{"formula": "GeSiC2", "sg": "R3m", "case": "neutral vacancy on the germanium sublattice, relative to the pure elements, supercell of 28 atoms", "xc": "MACE-MPA-0+D3(BJ) (machine-learned potential)", "defect formation enthalpy ΔHf [eV]": 3.2}
{"formula": "Zn3Ir", "sg": "I4/mmm", "xc": "r2SCAN", "shortest Ir–Zn bond length [angstrom]": 2.60, "shortest Zn–Zn bond length [angstrom]": 2.60}
{"formula": "SrBa3Sb2O9", "sg": "P-1", "xc": "r2SCAN", "shear modulus μ [GPa]": 31.5, "Young modulus [GPa]": 85.1, "Poisson's ratio (μ)": 0.35, "mass per unit volume [g/cc]": 5.99, "bulk modulus −V(∂P/∂V) [GPa]": 93.8, "universal elastic anisotropy index": 1.4}
{"formula": "SrCaZnBi2", "sg": "Cmc21", "xc": "r2SCAN+rVV10", "average self-force constant of Sr [N/m]": 49, "average self-force constant of Ca [N/m]": 70, "average self-force constant of Zn [N/m]": 58, "average self-force constant of Bi [N/m]": 85}
{"formula": "TlRb2NaI6", "sg": "R-3", "xc": "DD-PBE0", "calculated minimum direct band gap [eV]": 1.705}
{"formula": "Si-O-N glass (N/(N+O) = 0.85)", "xc": "r2SCAN+rVV10", "remark": "a learned potential made the glass", "dens. [g/cc]": 3.00}
{"formula": "BiY4AsO4", "sg": "Cmmm", "xc": "r2SCAN", "remark": "doubtful: the cell and its end members may not have kept one structure", "mixing enthalpy with respect to I4/mmm Y2BiO2 and I4/mmm Y2AsO2 [meV per atom]": 11.24}
{"formula": "LiPuSnCl6", "sg": "P-31c", "xc": "r2SCAN+rVV10", "effective mass of electrons [m_e]": 28.00}
{"formula": "BiBa2As", "sg": "Cmcm", "xc": "r2SCAN+rVV10", "Re(ε) at 633 nm": 12, "imaginary part of the dielectric function at 633 nm": 5.6}
{"formula": "Ga3Ti5", "sg": "I4/mcm", "xc": "r2SCAN", "compression modulus [GPa]": 119}
{"formula": "Ba3Te2O9", "sg": "P63/mmc", "xc": "r2SCAN", "shortest Te–O bond length [angstrom]": 1.86, "shortest Ba–O bond length [angstrom]": 2.78}
{"formula": "3C-SiC", "sg": "F-43m", "case": "aluminum-carbon pair (Al_Si–C_Si)", "xc": "HSE06", "remark": "shallow levels aren't counted", "highest charge state in which the defect is stable [e]": 1, "most negative thermodynamically stable charge state [e]": -1}
{"formula": "AuSb2S2", "sg": "P21/m", "xc": "HSE06 with spin–orbit coupling", "undoped σ/τ along the least conducting axis at 300 K [×10¹⁸ per Ω m s]": 7.5, "undoped σ/τ along the least conducting axis at 600 K [×10¹⁸ per Ω m s]": 7.6, "undoped σ/τ along the least conducting axis at 900 K [×10¹⁸ per Ω m s]": 7.8}
{"formula": "F-43m CdTe(100) on P4/mbm RbAlF4(100)", "xc": "r2SCAN+rVV10", "work of separation [J/m²]": 0.33, "shortest nearest-neighbor distance across the interface [angstrom]": 2.42, "interface dipole barrier [eV]": 1.39}
{"formula": "SnHfMg2N4", "sg": "P2/m", "xc": "r2SCAN shifted to the HSE06 gap", "n at 589 nm along the indicatrix axis 9° from the crystallographic c axis": 2.50, "index of refraction at 589 nm approximately perpendicular to the bc-plane": 2.66, "b-axis refractive index at 589 nm": 2.70}
{"formula": "C6Br6", "sg": "P21/c", "case": "-1.5% biaxial strain in the (100) plane", "xc": "r2SCAN50", "calculated bandgap energy [eV]": 6.2}
{"formula": "Ag2CuPO4", "sg": "P1", "xc": "r2SCAN", "B/G": 3.65, "longitudinal wave velocity [km s⁻¹]": 4.21, "S-wave velocity VS [km s⁻¹]": 1.89, "mean acoustic wave velocity [km s⁻¹]": 2.13, "Debye temperature [K]": 271, "minimum phonon thermal conductivity [W/mK]": 0.81}
{"formula": "ZnNiFe4O8", "sg": "R3m", "xc": "HSE06", "maximum magnitude of the atomic-sphere moment μ(Fe) [Bohr magnetons]": 4.06, "maximum magnitude of the atomic-sphere moment μ(Ni) [Bohr magnetons]": 1.64, "maximum magnitude of the atomic-sphere moment μ(O) [Bohr magnetons]": 0.30}
{"formula": "LuRhGe", "sg": "Pnma", "xc": "r2SCAN", "reflectance at 450 nm [%]": 43, "reflectance at 550 nm [%]": 45, "reflectance at 633 nm [%]": 42, "reflectance at 650 nm [%]": 43}
{"formula": "rutile-type IrO2", "case": "uniaxially strained by +1% along [110]", "measured": "unstrained IrO2 (P42/mnm): volume = 10.68 Å³/atom (diffraction)", "xc": "r2SCAN", "V/N [Å³/atom]": 11}
{"formula": "FeH2Br5", "sg": "P21/m", "xc": "r2SCAN+U+rVV10", "shortest H–Br bond length [angstrom]": 1.43, "shortest Fe–Br bond length [angstrom]": 2.29}
{"formula": "SrMn2F6", "sg": "C2/m", "xc": "r2SCAN+U", "one-dimensional r.m.s. amplitude of vibration of strontium atoms at 0 K [angstrom]": 0.047, "one-dimensional r.m.s. amplitude of vibration of manganese atoms at 0 K [angstrom]": 0.046, "one-dimensional r.m.s. amplitude of vibration of fluorine atoms at 0 K [angstrom]": 0.072}
{"formula": "W3HfCs2O12", "sg": "C2", "xc": "r2SCAN", "formation energy [eV/atom]": -2.7}
{"formula": "RaBON", "sg": "R3c", "xc": "r2SCAN+D4", "shear modulus μ [GPa]": 21, "Young modulus [GPa]": 55}